Calculations on holes in CaIn2As2 (R-3m) with r2SCAN + SOC (remark: The undoped crystal's own electrons and holes change the coefficient by 10 μV/K or more up to 10¹⁸ per cm³ at 600 K and up to 10¹⁹ at 900 K, and the second set's often at heavier doping and lower temperature too. Those values hang on the gap, and on giving electrons and holes the same relaxation time. r2SCAN usually makes a gap too narrow. HSE06 gives these bands a gap of 0.44 eV) yield a Seebeck coefficient at 600 K and a carrier concentration of 1e+18 cm⁻³ of 312 μV/K, a Seebeck coefficient at 600 K and a carrier concentration of 1e+19 cm⁻³ of 217 μV/K and a Seebeck coefficient at 600 K and a carrier concentration of 1e+20 cm⁻³ of 78 μV/K.
Calculations on As vacancy in Cu6Hg3As4S12 (R3) (site 9b at 0.17 0.12 0.99) with r2SCAN with HSE06 band edges yield a transition level ε(+1/-1) measured from the VBM of 0.15 eV and a transition level ε(+1/-1) measured down from the CBM of 1.10 eV.
When IrGa (Pm-3m) is measured, the formation enthalpy is -86.6 kJ/mol (by direct synthesis calorimetry). Calculations on IrGa (P2_13, No. 198) with r2SCAN meta-GGA yield a heat of formation of -0.42 eV per atom.
With r2SCAN meta-GGA, we obtain for TiNbMoIr (F-43m, No. 216) a N_3d(EF) of Ti in states/(eV·Ti atom) of 0.25, a N_4d(EF) of Nb in states/(eV·Nb atom) of 0.27, a N_4d(EF) of Mo in states/(eV·Mo atom) of 0.28 and a N_5d(EF) of Ir in states/(eV·Ir atom) of 0.11.
Calculations on double perovskite Sr2InOsO6 with r2SCAN meta-GGA yield an rms displacement of Os along the a axis at 298 K of 0.052 Å, a √⟨u_b²⟩ of Os at 298 K of 0.053 Å, a r.m.s. amplitude of thermal vibration of Os along the c-axis at T = 298 K of 0.053 Å, an rms displacement of O along the a axis at 298 K of 0.087 Å, a √⟨u_b²⟩ of O at 298 K of 0.092 Å and a r.m.s. amplitude of thermal vibration of O along the c-axis at T = 298 K of 0.089 Å.
Calculations on ordered Hg0.2Zn0.8Se0.4Te0.6 (R3m, No. 160) with r2SCAN+D4 yield a calculated band gap of 0.24 eV.
With GGA-PBEsol, we obtain for LaCoBN (P4/nmm, No. 129) (remark: without LO-TO splitting) a highest-frequency Γ mode without LO–TO splitting of 923 1/cm.
Calculations on substitutional Fe on the vanadium site in beta-vanadium pentoxide (crystallographic site 2e, x/a = 0.2, y/b = 0.25, z/c = 0.4) with r2SCAN+rVV10 with HSE06 band edges (remark: further charges may be stable) yield a number of unpaired spins in charge state +1 of 4, a number of unpaired spins in charge state 0 of 3, a number of unpaired spins in charge state -1 of 4 and a number of unpaired spins in charge state -2 of 1.